First-principles data

## NaY2Al3Hf2O12 (I41/acd)
PBEsol ΔSCF, scaled to measurement results
estimated energy of the first Ce³⁺ 4f–5d absorption band: 3.07 eV

## CaK2H4 (#139)
PBEsol ΔSCF, scaled to measurement results
estimated energy of the first Ce³⁺ 4f–5d absorption band: 1.85 eV